First-principles data

## PdPt3 (space group Pm-3m)
DFT-r2SCAN results
density: 18.91 g/cm³
energy above competing phases: -9 meV/atom
cohesive energy: 5.31 eV/atom
states at Fermi level: 1.55 per eV per atom

## InTl<sub>2</sub>Ca (space group P4/mmm)
DFT-r2SCAN results
net magnetic moment: 0.00 μB per atom

## MnTi<sub>2</sub>Ca<sub>2</sub>O<sub>8</sub>(110) (space group C2/m), 15.6 Å thick layer
optB88-vdW results
largest spin moment on one atom: 2.679 μB

## Tl<sub>2</sub>Cd<sub>2</sub>Ba (space group I4/mmm)
DFT-r2SCAN results
volume: 30.5 Å³ per atom

## Ni3Sn-type LaAl3 (space group P63/mmc)
DFT-PBE results
formation energy: -0.45 eV per atom
measured: formation enthalpy = -176 kJ/mol (powder, direct calorimetry)

## L12 Pt3Pb (space group Pm-3m)
DFT-r2SCAN results
density: 19.19 g/cm³
energy above competing phases: 36 meV/atom
cohesive energy: 5.08 eV/atom
states at Fermi level: 0.29 per eV per atom

## In<sub>4</sub>Cu<sub>3</sub>Sr<sub>8</sub>N<sub>5</sub> (space group Immm)
r2SCAN+rVV10 results
ratio of the second-greatest to the greatest of the three principal plasma energies: 0.16

## Rh<sub>8</sub>Eu<sub>3</sub>B<sub>6</sub> (space group Fmmm)
DFT-r2SCAN results
net magnetic moment: 1.19 μB per atom